Calculated properties

With r2SCAN+U, we obtain for MgCrSF<sub>5</sub> [P1] a stiffness coefficient c<sub>24</sub> of 0.1 GPa, a stiffness coefficient c<sub>25</sub> of -6.5 GPa, a stiffness coefficient c<sub>26</sub> of -1.8 GPa, a stiffness coefficient c<sub>34</sub> of -0.7 GPa, a stiffness coefficient c<sub>35</sub> of -14.8 GPa and a stiffness coefficient c<sub>36</sub> of 0.0 GPa.
With r2SCAN+rVV10, we obtain for NaInThCl6 [P-31c] a m<sub>h</sub>* (ab plane) of 1.4 m₀ and a c-axis hole effective mass of 0.86 m₀.
Calculations on U<sub>2</sub>NiZnSn<sub>2</sub> [P-6m2] with PET-OMat-S (machine-learned potential) yield an atomic volume of 20.3 Å3/atom.
Calculations on C5H10N2O [Cc] with r2SCAN + spin-orbit coupling yield a bandgap (r2SCAN, SOC included) of 4.69 eV.
With r2SCAN, we obtain for CoNi<sub>3</sub> [Cmmm] a stiffness coefficient c<sub>44</sub> of 135 GPa, a stiffness coefficient c<sub>55</sub> of 48.0 GPa and a stiffness coefficient c<sub>66</sub> of 133 GPa.
With r2SCAN+rVV10, we obtain for SrBiInCl<sub>6</sub> [P-31c] an energy above the convex hull of 109 meV/atom, a cohesive energy of 3.37 eV per atom, a theoretical density of 3.50 g cm⁻³ and a formation enthalpy with spin-orbit coupling of -1.649 eV per atom.
Calculations on Ba2CaAs2 [P21/c] with r2SCAN+rVV10 yield a formation energy of -1.38 eV per atom.
Calculations on mobile electrons in NaLi<sub>5</sub>Sn<sub>4</sub> [R3m] with r2SCAN + spin-orbit coupling (remark: The undoped crystal's own electrons and holes change the coefficient by 10 μV/K or more up to 10²¹ per cm³ at 300 K, up to 10²¹ at 600 K and up to 10²¹ at 900 K, and the second set's often at heavier doping and lower temperature too. Those values hang on the overlap, and on giving electrons and holes the same relaxation time. r2SCAN can close a real gap. HSE06 gives these bands no gap) yield a thermopower S with 1e+18 carriers/cm³ at 900 K of -25 μV/K, a thermopower S with 1e+19 carriers/cm³ at 900 K of -25 μV/K, a thermopower S with 1e+20 carriers/cm³ at 900 K of -25 μV/K and a thermopower S with 1e+21 carriers/cm³ at 900 K of -25 μV/K.
With r2SCAN, we obtain for ErCoIn<sub>5</sub> [P4/mmm] a rigidity modulus of 40.1 GPa, a Young's modulus (Y) of 103 GPa, a lateral contraction ratio ν of 0.28, a theoretical density of 8.75 g cm⁻³, an inverse volume compressibility of 78.6 GPa and a universal anisotropy factor A<sub>U</sub> of 0.06.
Calculations on Ta<sub>4</sub>RuFe<sub>3</sub> [P4/mmm] with PET-OMat-S (machine-learned potential) yield an atomic volume of 14.9 Å3/atom.
Calculations on Ag<sub>2</sub>InAl [P4/mmm] with r2SCAN yield an ε<sub>2</sub>^inter(0.5 eV) of 55, an ε<sub>2</sub>^inter(0.75 eV) of 40, an ε<sub>2</sub>^inter(1 eV) of 20, an ε<sub>2</sub>^inter(1.25 eV) of 33, an ε<sub>2</sub>^inter(1.5 eV) of 26 and an ε<sub>2</sub>^inter(2 eV) of 15.
Calculations on SnPtS<sub>3</sub>Te [P3m1] ([11-20] axis strained uniaxially by -0.8%) with rev-vdW-DF2 yield an atomic volume of 22.8 Å3/atom.
Calculations on GaAlAs2 [P-4m2] (+5.4% shear strain between [100] and [001]) with r2SCAN yield a theoretical band-gap energy of 1.35 eV.
With r2SCAN, we obtain for LaMg<sub>2</sub>Pd [Cmcm] a real permittivity ε′ at 633 nm of -9.2 and an ε<sub>2</sub> at 633 nm of 21.
Calculations on Nb<sub>2</sub>W [I4/mmm] with r2SCAN yield an atomic volume of 17.2 Å3/atom.
With r2SCAN, we obtain for BaRh<sub>2</sub>In [P6<sub>3</sub>/mmc] an unscreened Drude plasma frequency ħω_p of 3.66 eV, a lowest principal unscreened plasma frequency of 1.88 eV, a lowest-energy plasmon of 9.81 eV, an α<sub>s</sub> (opaque sample) of 47 %, a luminous transmittance of a 10 nm thick film of 34 % and a width of the energy range where the principal components of Re ε differ in sign of 0.02 eV.
With r2SCAN, we obtain for Ti<sub>3</sub>Mo<sub>2</sub>Si<sub>3</sub> [Amm2] a theoretical band-gap energy of 0.00 eV.
With r2SCAN, we obtain for Li as an interstitial at the interface of Si0.5Ge0.5 on Ge(001) (1.55×10¹⁴ per cm²) (remark: the alloy is an ordered stand-in) an interstitial site energy in the bulk-like region of Ge, referenced to the main interfacial site of 0.07 eV, an interfacial interstitial energy relative to the main interface site of 0.00 eV and an energy change on moving from the main interface site to an interstitial site in the interior of Si<sub>0.5</sub>Ge<sub>0.5</sub> of -0.11 eV.
Calculations on Sr3Ca2Ge2N6 [C2/c] with HSE06 yield a theoretical band-gap energy of 2.80 eV.
Calculations on Al<sub>6</sub>As<sub>5</sub>Sb [Pmm2] with B3PW91 yield a theoretical min. direct gap of 2.017 eV.
With HSE06, we obtain for MgGeTeO<sub>6</sub> [P-31c] an optical dielectric constant of 3.37, a refractive index (RI) of 1.84, a Δn of 0.185, a R (below E<sub>g</sub>) of 0.087 and an α<sub>el</sub> of 10.3 Å³ per formula unit.
With r2SCAN+U+rVV10, we obtain for CsTlCoCl<sub>6</sub> [C2] a theoretical direct band gap of 2.63 eV and a theoretical E<sub>g</sub> (with SOC) of 2.63 eV.
With r2SCAN + spin-orbit coupling, we obtain for Fe<sub>3</sub>GaN [Cmcm] a magneto-crystalline anisotropy energy density K<sub>MCA</sub> of 0.92 MJ/m³, an anisotropy energy E<sub>ani</sub> of 0.11 meV per magnetic atom, a μ₀H_K of 4.5 T, a magnetic hardness parameter κ of 2.08, a theoretical limit of the magnetic energy product (BH)_max of 53 kJ/m³ and a spin part of the magnetisation of 0.52 T.
With HSE06, we obtain for TiPt<sub>4</sub>Al<sub>3</sub> [P4/mmm] (remark: doubtful: it includes the strain energy of another functional's geometry) a formation energy of -1.10 eV per atom.
With r2SCAN, we obtain for a dilute In impurity in ε-Cu<sub>3</sub>Sn [Pmmn] (remark: it replaces Sn) a ΔH<sub>sol</sub> at saturation of -0.05 eV and a volume change of -0.9 Å³ per solute atom.
Calculations on Au5In [Cmmm] with r2SCAN yield a total DOS at the Fermi energy calculated with SOC of 0.31 per eV per atom.
Calculations on the (111) face of rock salt InSe (terminated by half a plane of In, with Se beneath) with r2SCAN yield a vacuum work function of 3.90 eV. In experiments on InSe (R3m), the work function is 4.5 eV ((001) face, XPS secondary-electron cutoff).
Calculations on Sr3SeO6 [Cc] with r2SCAN yield a closest Se–O contact distance of 1.76 angstrom and a closest Sr–O contact distance of 2.32 angstrom.
Calculations on the 193Ir Mössbauer parameters of NaIrIO<sub>6</sub> [P312] with r2SCAN yield a δ<sub>IS</sub> (Ir, rel. to Ir metal) of -0.73 mm/s.
With r2SCAN, we obtain for Al₂Pd₅U(001) [I4/mmm] a specific surface energy of 1.64 J/m².
Calculations on Ti4TaN6 [C2/m] with the RPA on formation and cohesion (on r2SCAN's orbitals) yield a RPA cohesive energy of 6.52 eV per atom.
With r2SCAN, we obtain for FeAl<sub>2</sub>Ge [P4<sub>2</sub>/mnm] a formation energy of -0.08 eV per atom.